r²SCAN predicts that GdAu in Cmcm has an atomic volume of 24.5 A^3/atom. Measurements on GdAu (Pm-3m) find a volume of 23.35 Å³/atom (diffraction). HSE06 gives Ga5MgO8 in F-43m an atomic volume of 10.6 A^3/atom. r²SCAN gives B2H7Li in C2 an atomic volume of 9.0 A^3/atom. r²SCAN gives Be2CsF8Ga in R-3m an atomic volume of 15.7 A^3/atom. r²SCAN predicts that Cd2F7K2Tl in I4/mmm has an atomic volume of 17.7 A^3/atom. GGA-PBEsol predicts that C3Nb3Y in Cm has an atomic volume of 13.4 A^3/atom. r²SCAN predicts that Hg2Ir4Sc3 in I4/mmm has an atomic volume of 17.5 A^3/atom. r2SCAN+rVV10 gives alpha-UO3 in P-3m1 an atomic volume of 12.7 A^3/atom. Experimentally, UO3 (Pm-3m) has a volume of 17.82 Å³/atom (diffraction).